According to vdW-DF3-opt2, ordered In0.25Al0.75P (space group Amm2) (at 1.5 GPa) has a V/N of 21 A^3/atom. According to r²SCAN, NiYbSi2 (space group Cmcm) has a V/N of 16 A^3/atom. According to r²SCAN, SrCaIr3Rh (space group R3m) has a V/N of 18 A^3/atom. At the r²SCAN level, ZrMnCuS4 (space group Imma) shows a V/N of 19 A^3/atom. According to MS-PBEl, Ni3Nb (space group Pmmn) has a V/N of 12 A^3/atom. Measurements on it find a volume of 12.44 Å³/atom (diffraction). At the r²SCAN+U level, Mn3Li2O7 (space group P-1) shows a V/N of 10 A^3/atom. According to r²SCAN, GaMnLa (space group P4/nmm) has a V/N of 24 A^3/atom. At the r²SCAN level, Zn2CuBa2 (space group C2/m) shows a V/N of 30 A^3/atom. According to r²SCAN, 6H-Ta2Ba4O9 (space group P63/m) has a V/N of 18 A^3/atom. Experimentally, it has a volume of 17.83 Å³/atom (diffraction). At the HSE level, YCr2GeSi (space group I4mm) (remark: not the ground state; doubtful) shows a V/N of 18 A^3/atom. According to SG4, Ti2GeAs3 (space group P-4m2) has a V/N of 16 A^3/atom. At the r²SCAN+rVV10 level, C19H16ClNO3 (space group P21) shows a V/N of 10 A^3/atom.